Simulation summary

Zn2SnGeN4 [I-4]
functional: PET-OMat-S+D3(BJ) (machine-learned potential)
lowest optical phonon at the zone centre (negative if imaginary): 148.1 cm⁻¹
mean lattice thermal conductivity at 300 K: 41.54 W/(m K)
lattice thermal conductivity across the c axis at 300 K: 41.31 W/(m K)
lattice thermal conductivity along the c axis at 300 K: 41.99 W/(m K)
mean lattice thermal conductivity at 300 K with a single isotope of each element: 45.19 W/(m K)

B11 TiCu
functional: GAM
lowest optical phonon at the zone centre (negative if imaginary): 191.0 cm⁻¹

gamma-Si3N4, +1.5% [111] uniaxial strain
functional: r²SCAN
lowest optical phonon at the zone centre (negative if imaginary): 311.3 cm⁻¹
mean lattice thermal conductivity at 300 K: 103.0 W/(m K)
lattice thermal conductivity across the c axis at 300 K: 102.8 W/(m K)
lattice thermal conductivity along the c axis at 300 K: 103.4 W/(m K)
mean lattice thermal conductivity at 300 K with a single isotope of each element: 105.8 W/(m K)
experiment: unstrained Si3N4 (P63/m): thermal conductivity 29 W/(m K) (ceramic, hot-pressed sintered body), thermal conductivity 69 W/(m K) (in the basal plane, 300 K), thermal conductivity 180 W/(m K) (along c, 300 K)

La2PtAu [R-3m]
functional: HSE06
lowest optical phonon at the zone centre (negative if imaginary): 69.11 cm⁻¹

AuCd2AlSe4 [I-42m], at the lattice parameters of AgCd2AlSe4
functional: PET-MAD-S 1.6 (machine-learned potential)
lowest optical phonon at the zone centre (negative if imaginary): -38.42 cm⁻¹

Zn4SeSPo2 [I-4], +3% [110] uniaxial strain
functional: HSE06
lowest optical phonon at the zone centre (negative if imaginary): 52.87 cm⁻¹

Ga2Al2P3Sb [C2], at 3 GPa
functional: GFN1-xTB (tight binding)
lowest optical phonon at the zone centre (negative if imaginary): 63.55 cm⁻¹

LaIrAs [I41md], +2% biaxial strain in the (100) plane, other dimensions held
functional: PBEsol
lowest optical phonon at the zone centre (negative if imaginary): 55.11 cm⁻¹

TiWCu [P4/nmm]
functional: PET-MAD-S 1.6 (machine-learned potential)
lowest optical phonon at the zone centre (negative if imaginary): 103.1 cm⁻¹

CaO2 [Cmcm], -1.5% (001) biaxial strain
functional: PBEsol
lowest optical phonon at the zone centre (negative if imaginary): -37.91 cm⁻¹

Rb2ZnSiTe4 [I-42m]
functional: PET-OMAD-S (machine-learned potential)
lowest optical phonon at the zone centre (negative if imaginary): 44.11 cm⁻¹

LaPtZnAl2 [I4mm]
functional: PBEsol
lowest optical phonon at the zone centre (negative if imaginary): 78.16 cm⁻¹
resistivity from phonons at 300 K (in the basal plane): 19.71 μΩ cm
resistivity from phonons at 300 K (along c): 36.49 μΩ cm
electron-phonon coupling constant λ: 0.437
electrons' mean free path at 300 K: 6.159 nm